DFT results

When In2Al3SbAs4 in Cm is calculated with MACE-MPA-0 (machine-learned potential), the B0 is 59 GPa.
We ran PBEsol on Sc2InN3 in I4/mmm (-2.4% uniaxial deformation along [001]) and found that its B0 is 210 GPa.
As measured, unstrained GeTe (R3m) has a bulk modulus of 36.7 GPa (resonant ultrasound spectroscopy at room temperature). We ran PBEsol on rhombohedral germanium telluride (+1.2% isotropic strain within the (0001) plane) and found that its B0 is 42 GPa.
In the lab, CuAl2 (I4/mcm) shows a bulk modulus of 117 GPa (powder, equation of state fit). We ran PBE on fluorite-type copper dialuminide and found that its B0 is 97 GPa.
We ran r2SCAN on NbWMo2 in Fm-3m and found that its B0 is 261 GPa.
We ran PBEsol on CuRhO2 in C2/m and found that its B0 is 187 GPa.
We ran PET-OMat-S (machine-learned potential) on Nb2V3Mo3 in Pmm2 and found that its B0 is 200 GPa.
When defect chalcopyrite CdIn2Te4 in I-4 is calculated with PET-OMAD-S (machine-learned potential), the B0 is 25 GPa.
When Ge3C in P-4m2 is calculated with GFN1-xTB (tight binding), the B0 is 96 GPa.
When InGa3PBi2Sb in Cm is calculated with PET-OMAD-S (machine-learned potential), the B0 is 47 GPa.
We ran PET-OMAD-S (machine-learned potential) on Ti2TaAl5 in Pmm2 and found that its B0 is 116 GPa.
Measurements on Na2O (Fm-3m) find a bulk modulus of 55.6 GPa (synchrotron powder X-ray diffraction in a diamond anvil cell). When antifluorite sodium oxide is calculated with PBEsol, the B0 is 49 GPa.